First-principles data

LaAlS2 (Pmn2_1) by HISS => atomic volume 21.7 A^3/atom
Li3VO4 (P2/c), -1% uniaxial strain along [010] by PBEsol => CBM effective mass 3.23 m0
Au6ZnGa (P-6m2) by r2SCAN => ρ_calc 16.18 g/cm3, average nearest-neighbor distance ⟨dNN⟩ 2.838 Å, unit cell dimension a 5.736 Å, c-axis lattice parameter 4.742 Å, mean bond length between the Au site and its 12 nearest neighbours 2.882 Å
C18H12N2NiO4 (C2/m) by r2SCAN+rVV10 => E_hull 198 meV per atom, cohesive energy 5.42 eV atom⁻¹, ρ_calc 1.60 g/cm3
PtCu (C2) by WC => atomic volume 13.5 A^3/atom
SrS4O13 (C2/c) by r2SCAN => bulk modulus divided by modulus of rigidity 2.06, longitudinal wave speed cL 3.92 km/s, transverse speed of sound 2.13 km/s, Debye-averaged speed of sound 2.37 km/s, TD 297 K, minimum lattice thermal conductivity 0.80 W/(m K)
pyrargyrite Ag3SbS3 (R3c) by HSE06 + spin-orbit coupling => thermoelectric power of the undoped crystal at 900 K 18 uV/K
Tl2CuNp3O12 (P-1) by r2SCAN+U => atomic volume 17.8 A^3/atom
Co2LiSi (Fm-3m) by LDA => atomic volume 9.5 A^3/atom
MnBr2 (C2/m) by PBE0-1/3 => theoretical bandgap 6.09 eV [measured: MnBr2 (P-3m1): band gap 4.4 eV (film, 1 layer, 1.7 K, scanning tunnelling spectroscopy)]
amorphous In26.4Sn11.3O62.3 by r2SCAN+rVV10 (remark: a learned potential made the glass) => volumetric mass density 6.719 g/cm3, Young's modulus (Y) 109.768 GPa, average cation coordination number 5.686, average bond distance 2.130 Å, formation energy per atom (E_form) -1.767 eV atom⁻¹
C24H26N4O14 (P-1) by r2SCAN+rVV10 => ⟨V_Bader⟩(C) 8.6 Å³, ⟨V_Bader⟩(H) 4.7 Å³, ⟨V_Bader⟩(O) 16.8 Å³, ⟨V_Bader⟩(N) 10.1 Å³
BaCa3Ge2 (Pmc21), at 300 K by r2SCAN => phonon frequency at which cumulative κ_lat reaches 50% of the total 35 cm⁻¹, phonon frequency at which cumulative κ_lat reaches 90% of the total 123 cm⁻¹
Bi2Te2S/SnSe2 heterobilayer by r2SCAN+rVV10 => interlayer binding energy per unit area 13.5 meV Å⁻², interlayer separation 3.58 Å, interface dipole Δ -0.0668 eV
Sr3BrCl5 (Amm2), on the lattice of Ba3BrCl5 by PBEsol (remark: without LO-TO splitting) => highest phonon wavenumber at q = 0 (without LO–TO splitting) 192 cm⁻¹
Rb2ErInI6 (R-3) by r2SCAN+rVV10 => electron DOS mass mde 1.6 m0, conduction band effective density of states Nc at room temperature 5.3e+19 per cm³, E_CB2 − E_CB1 0.29 eV, effective mass (holes) 1.3 m0, valence band DOS mass 2.7 m0, effective density of states in the valence band at room temperature 1.1e+20 per cm³
C17H16O3 (Pc) by r2SCAN+rVV10 => E_hull 189 meV per atom, cohesive energy 5.08 eV atom⁻¹, ρ_calc 1.41 g/cm3
Ag3AuF6 (P2_1/c) by r2SCAN shifted to the HSE06 gap => long-wavelength refractive index 2.00, high-frequency dielectric constant 3.99, refractive index n (λ = 589 nm) 2.35, Δn (long-wavelength limit) 0.164, Δn(589 nm) 0.280, direct absorption onset at α = 1 μm⁻¹ 2.24 eV
calcite CaCO3 (R-3c) by HSE06 => theoretical bandgap 7.13 eV
HfZrMoPd (F-43m) by r2SCAN => C11 273 GPa, C12 110 GPa, C44 63.7 GPa
Hg2ZnSb2 (P3m1) by HSE06 => atomic volume 26.1 A^3/atom
Y2ZnS4 (Pnma) by r2SCAN => E_hull 17 meV per atom, cohesive energy 5.06 eV atom⁻¹, ρ_calc 3.67 g/cm3
AgInTe2O8 (C2/m), +1.5% biaxial strain in the (001) plane by r2SCANh => theoretical Eg (direct) 1.337 eV, strain energy per atom 1.369 meV per atom, average of the two in-plane principal stresses (tension taken as positive) 1.060 GPa
ScRhAs (Pnma) by r2SCAN => orbital-resolved DOS at EF for Sc 3d (eV⁻¹ per Sc atom) 0.70, orbital-resolved DOS at EF for Rh 4d (eV⁻¹ per Rh atom) 0.98, orbital-resolved DOS at EF for As 4s (eV⁻¹ per As atom) 0.013, orbital-resolved DOS at EF for As 4p (eV⁻¹ per As atom) 0.41
orthorhombic RuB2(110) on a tetragonal AgLaOS(001) substrate by r2SCAN+rVV10 with HSE06 band edges (remark: this method failed a lab check: a barrier's change between two metals on one substrate) => n-type barrier height 2.03 eV, p-type barrier height 0.36 eV
C4H3Cl2NS (P21/c) by r2SCAN+rVV10 => shortest C–H bond length 1.08 Å, shortest C–N bond length 1.30 Å, shortest C–C distance 1.37 Å, shortest C–Cl bond length 1.71 Å, shortest C–S bond length 1.72 Å
K2In2GeO6 (C2/m) by r2SCAN => energy separation ΔE to the next valence band 0.05 eV
EuZr(AsO4)2 (C2/m) by r2SCAN => atomic volume 14.8 A^3/atom
RbNa2CrO4 (I-42m) by r2SCAN+U => bulk modulus 48 GPa
MgZn3Al3 (P63/m) by r2SCAN => interband part of Im ε(ω) at a photon energy of 3 eV 7.1, interband part of Im ε(ω) at a photon energy of 5 eV 1.4
CaPt7Sb2P2 (I4/mmm) by r2SCAN => Pt 5d orbital occupancy per atom 9.0, occupied Pt 5d band center relative to the Fermi level -3.54 eV, Sb 5s orbital occupancy per atom 1.8, occupied Sb 5s band center relative to the Fermi level -9.34 eV, Sb 5p orbital occupancy per atom 3.1, occupied Sb 5p band center relative to the Fermi level -3.55 eV
BaOsH9 (P6_3/mmc) by r2SCAN => Ba 5p orbital occupancy per atom 6.0, occupied Ba 5p band center relative to the Fermi level -14.83 eV, Os 5d orbital occupancy per atom 6.9, occupied Os 5d band center relative to the Fermi level -6.77 eV, H 1s orbital occupancy per atom 1.2, occupied H 1s band center relative to the Fermi level -6.44 eV